DFT results

| Crystal | Space group | Case | Functional | Remark | Result | measured |
|---|---|---|---|---|---|---|
| Mg3 Ni3 O8 Pd1 | R-3m, rhombohedral | - | r2SCAN+U | - | mean-field ordering temperature 33 K; θ<sub>CW</sub> 18 K; magnon bandwidth W 16 meV; maximum magnon velocity 1.4 km/s | - |
| Ba3O2At2 | C2/m | - | r2SCAN + SOC | - | spin-orbit-induced spin splitting in the valence band 0.00 meV; VB spin-splitting coefficient α 0.00 eV Å; spin splitting Δ<sub>CB</sub> 0.00 meV; spin-splitting coefficient α for conduction electrons 0.00 eV Å | - |
| Mg3 Rh1 Y1 | P2<sub>1</sub>/m, monoclinic | - | DFT (r2SCAN) | - | 44 component of the elastic stiffness tensor in Voigt notation 9.5 GPa; 55 component of the elastic stiffness tensor in Voigt notation 14.5 GPa; 66 component of the elastic stiffness tensor in Voigt notation 33.4 GPa; 15 component of the elastic stiffness tensor in Voigt notation -15.2 GPa; 25 component of the elastic stiffness tensor in Voigt notation -2.6 GPa; 35 component of the elastic stiffness tensor in Voigt notation 15.6 GPa | - |
| H2 Li1 O4 P1 | Pna2<sub>1</sub>, orthorhombic | n-type conduction | r2SCAN + SOC | - | S (600 K, doping 1e+18 cm⁻³) -508 μV K⁻¹; S (600 K, doping 1e+19 cm⁻³) -312 μV K⁻¹; S (600 K, doping 1e+20 cm⁻³) -134 μV K⁻¹ | - |
| AgSc2InTe4 | Cmcm | - | r2SCAN+rVV10 | - | mean Bader charge on silver atoms -0.01 e; mean Bader charge on scandium atoms 1.68 e; mean Bader charge on indium atoms 0.58 e; mean Bader charge on tellurium atoms -0.98 e | - |
| Ge1 Na1 Nb1 O5 | P2<sub>1</sub>/c, monoclinic | - | DFT (r2SCAN) | - | atomic volume 12.9 Å³ per atom | volume 12.87 Å³/atom (diffraction) |
| Bi1 Br1 Ca1 Sr1 | R3m, rhombohedral | - | SCAN | doubtful: it includes the strain energy of another functional's geometry | heat of formation -1.52 eV per atom | - |
| Fe1 O4 Si1 Zn1 | Cmcm, orthorhombic | - | r2SCAN+U | - | 2p orbital population per O atom (occupied states) 5.2; normalized first moment of the occupied O 2p projected density of states about the VBM -4.70 eV | - |
| Fe1 Mo2 O8 Rb1 | P-3m1, trigonal | - | DFT-PBEsol | - | ω<sub>max</sub>(Γ) with LO-TO splitting 951 cm^-1 | - |
| film of NbSi<sub>2</sub> on AlGaN<sub>2</sub>(0001) | - | - | r2SCAN with HSE06 band edges | this method failed its lab check | Schottky barrier height for electrons 2.05 eV; Schottky barrier height for holes 2.13 eV | - |
| Pt1 W1(100) | P4/mmm, tetragonal | - | DFT (r2SCAN) | - | surface formation energy 2.69 J/m² | - |
| Ca1 Mg4 Zn2 | P4<sub>2</sub>/mnm, tetragonal | - | DFT (r2SCAN) | - | magnitude of the Mg quadrupole coupling constant 3.61 MHz; position of the highest-frequency peak in the magnesium NQR spectrum 1.08 MHz; EFG V<sub>zz</sub> (Zn) -2.39 ×10²¹ V/m²; asymmetry parameter of the electric field gradient at Zn 0.79; magnitude of the Zn quadrupole coupling constant 7.05 MHz; position of the highest-frequency peak in the zinc NQR spectrum 1.93 MHz | - |